Simulation summary

Calculations on NaBrO4 (I41/a) with DFT-r2SCAN yield a magnetic moment of 0.00 Bohr magnetons per atom.
Calculations on HfBa2OF6 (Cmcm) with DFT-r2SCAN yield a density of 6.35 g/cm3, a ΔE vs. competing phases of 274 meV atom⁻¹ and a cohesive energy of 5.73 eV per atom.
With DFT-HSE06, we obtain for CdLiO (R-3m) a formation energy per atom of -1.08 eV per atom.
Calculations on L12 Ni3Si with DFT-PBEsol yield a volume of 10.4 Å³ per atom.
With DFT-r2SCAN, we obtain for KRh2Te2 (I4/mmm) a density of 6.58 g/cm3, a cohesive energy of 3.78 eV per atom and a DOS at EF of 0.75 per eV per atom.
With DFT-HSE06, we obtain for TlPdSb2O8 (Immm) a largest site-resolved magnetic moment of 0.59 μ_B, a net magnetization of 0.00 T and a lowest energy among non-FM spin configurations, referenced to FM of -38 meV per magnetic atom.
Calculations on HfO2: monoclinic HfO2 with 2 Al added, and 2 Hf and 1 O removed, structure a618ba with PBEsol yield an energy difference ΔE with respect to the starting configuration of -0.68 eV.
Calculations on NdLiO2 (P3m1) with DFT-r2SCAN yield a volume of 14.8 Å³ per atom.
Calculations on Hf5O4N (R-3m) (on the lattice of Hf5C4N) with DFT-r2SCAN yield a density of states within about 0.2 eV of the Fermi energy of 0.412 states/eV per atom.
Calculations on BaPbZr2O6 (R3) with DFT-HSE06 yield a volume of 14.7 Å³ per atom.
With DFT-r2SCAN, we obtain for Ti4VOs2Cu (P4/mmm) a largest site-resolved magnetic moment of 1.72 μ_B, a net magnetization of 0.18 T, an unsigned degree of spin polarisation at EF of 29 % and a lowest energy among non-FM spin configurations, referenced to FM of 13 meV per magnetic atom.
Calculations on hexagonal LaCl3 with DFT-PBEsol yield a second-order elastic constant C33 of 73.75 GPa, a second-order elastic constant C44 of 26.56 GPa, a Poisson's ratio (Hill) of 0.277, a longitudinal sound velocity vl (polycrystalline) of 3.948 km/s, an isotropic aggregate VS of 2.191 km/s and a Debye temperature from elastic constants of 246.1 K. As measured, LaCl3 (P63/m) has a Debye temperature of 239 K (calorimetric, relaxation calorimetry).